Calculated properties

Compound	Symmetry	Case	Functional	Result	observed
C6H4F4Br2N2	P-1	on the lattice of C6H4F4I2N2	HSE06+D3	calculated Eg (direct) 4.911 eV	-
BaAg2GeS3Se	P21	ε_biax = -3% in the (100) plane, all other strains zero	HSE06	calculated Eg (direct) 1.565 eV; E(ε) − E(0) 15.76 meV per atom; average of the two in-plane principal stresses (tension taken as positive) -3.500 GPa	-
Sn3PtSSe7	Cm	-	evGW0@r2SCAN	calculated Eg (direct) 1.234 eV	-
alpha-carbon tetrafluoride	-	0.5 GPa	HSE06+D3	calculated Eg (direct) 12.04 eV	-
MgBAsO5	P3121	-	r2SCAN	calculated Eg (direct) 3.377 eV	-
CsBeBr3	Cmc21	-	N12-SX	calculated Eg (direct) 5.907 eV	-
RbAuF6	R-3m	same cell size and shape as CsAuF6	CAM-B3LYP	calculated Eg (direct) 8.064 eV	-
Rb2Te5	C2/m	same cell size and shape as Cs2Te5	PBEsol	calculated Eg (direct) 0.378 eV	-
CdZn3S4	P-4m2	-	HSE06	calculated Eg (direct) 2.903 eV	Cd0.25Zn0.75S (alloy, P63mc): band gap = 3.2 eV (film, optical absorption)
ordered GaAs0.5Sb0.5	Cm	+1.5% [100] uniaxial strain	HSE06	calculated Eg (direct) 0.673 eV	unstrained GaAs0.5Sb0.5 (alloy, F-43m): band gap = 0.81 eV
ordered In0.75Ga0.25Te	P3m1	-	r2SCAN+D4	calculated Eg (direct) 0.578 eV	-
LaCuS2	P3m1	+0.75% shear, axes [0001] and [1-100]	r2SCAN+SOC	calculated Eg (direct) 2.162 eV	-
Ti2ZrNi4Sb4	I-42m	-	r2SCAN	calculated Eg (direct) 1.155 eV	-
AlSb	P42/mnm	(101) surface, 11.3 Å film	r2SCAN	calculated Eg (direct) 1.546 eV	bulk AlSb (F-43m): smallest direct gap = 2.15 eV
stannite Cu2CdSiTe4	-	-3% (100) biaxial strain	HSE06	calculated Eg (direct) 1.219 eV	-
CaHg2ZnS4	P3m1	-	CAM-B3LYP	calculated Eg (direct) 3.937 eV	-